GaN, As_{N}–O_{N} complex
functional: HSE06 hybrid DFT
complex binding energy ((As_{N}-O_{N})•• formed from As_{N}• + O_{N}•, isolated defects minus complex): -0.26 eV
complex binding energy ((As_{N}-O_{N})• formed from As_{N}× + O_{N}•, isolated defects minus complex): 0.08 eV

AsORuTb [P4/nmm, #129]
functional: r2SCAN meta-GGA
principal component of the electric field gradient at the ruthenium site: 4.78 ×10²¹ V/m²
EFG asymmetry (Ru): 0.00
absolute value of the nuclear quadrupole coupling constant of ruthenium: 53.2 MHz
frequency of the uppermost Ru NQR line: 16.0 MHz
principal component of the electric field gradient at the arsenic site: -6.40 ×10²¹ V/m²
EFG asymmetry (As): 0.00

AgRhTe4 [P2/m]
functional: r2SCAN+rVV10
density: 7.62 g/cm^3
ΔE vs. competing phases: 29 meV/atom
cohesive energy of the solid: 3.41 eV atom⁻¹
density of states at the Fermi level: 0.33 per eV per atom

F6GaRb3 [P2_1/c, #14]
functional: r2SCAN shifted to the HSE06 gap
zero-frequency electronic refractive index: 1.43
ε∞: 2.04
n at 589 nm: 1.43
birefringence Δn at long wavelengths: 0.000
optical birefringence at 589 nm: 0.000
Vd: 100

half-Heusler GaLiSi
functional: r2SCAN meta-GGA
remark: signs depend on the cell's orientation
ionic part of the EO coefficient r41: 0.49 pm/V

Ca2Ge4Pd3Pt [P-4m2, #115]
functional: r2SCAN meta-GGA
real part of the dielectric function at 633 nm: -11
ε″(633 nm): 11

HgZnS2 [Pna21]
functional: HLE16
calculated lowest direct bandgap: 1.948 eV

monoclinic Ga2O3, S_{O}–v_{Ga} complex
functional: HSE06 hybrid DFT
remark: S_O–v_Ga can rearrange into a lower defect; v_Ga can rearrange into a lower defect
complex binding energy ((S_{O}-v_{Ga})× formed from S_{O}× + v_{Ga}×, isolated defects minus complex): 4.09 eV
complex binding energy ((S_{O}-v_{Ga})′ formed from S_{O}× + v_{Ga}′, isolated defects minus complex): 2.53 eV
complex binding energy ((S_{O}-v_{Ga})′′′ formed from S_{O}× + v_{Ga}′′′, isolated defects minus complex): 0.64 eV

ordered GeSe0.25S0.75 [Pm, #6]
functional: r2SCAN + spin-orbit coupling
remark: The undoped crystal's own electrons and holes change the coefficient by 10 μV/K or more up to 10¹⁹ per cm³ at 900 K, and the second set's often at heavier doping and lower temperature too. Those values hang on the gap, and on giving electrons and holes the same relaxation time. r2SCAN usually makes a gap too narrow. HSE06 gives these bands a gap of 1.05 eV
electrical conductivity per relaxation time σ/τ of the undoped material at 600 K: 0.0039 ×10¹⁸ per Ω m s
electrical conductivity per relaxation time σ/τ of the undoped material at 900 K: 0.099 ×10¹⁸ per Ω m s

Ni2GaSe2S [Cc]
functional: HSE06 hybrid DFT
calculated lowest direct bandgap: 1.20 eV

polar orthorhombic O2Zr
functional: HSE06@PBE
calculated lowest direct bandgap: 6.049 eV
experiment: O2Zr (monoclinic, P21/c): smallest direct gap 5.3 eV (electron energy loss spectroscopy)

CaIn [Pm-3m, #221]
functional: r2SCAN meta-GGA
SC transition temperature (mu star = 0.10): 1.2 K
SC transition temperature (mu star = 0.16): 0.44 K

C13H13BrCuN2O2 [P-1, #2]
functional: HSE06 hybrid DFT
calculated lowest direct bandgap: 2.38 eV

BiKO8Te2 [C2/c, #15]
functional: r2SCAN meta-GGA
convex hull distance ΔE_hull: 0.0 meV/atom
cohesive energy of the solid: 3.83 eV atom⁻¹
density: 6.24 g/cm^3
SOC-corrected formation energy: -1.240 eV atom⁻¹

MnCo3 [Fm-3m]
functional: r2SCAN meta-GGA
modulus of rigidity: 101 GPa
Young modulus: 256 GPa

AgCr2O8Sc [I-4m2, #119]
functional: r2SCAN meta-GGA
enthalpy of formation: -2.00 eV atom⁻¹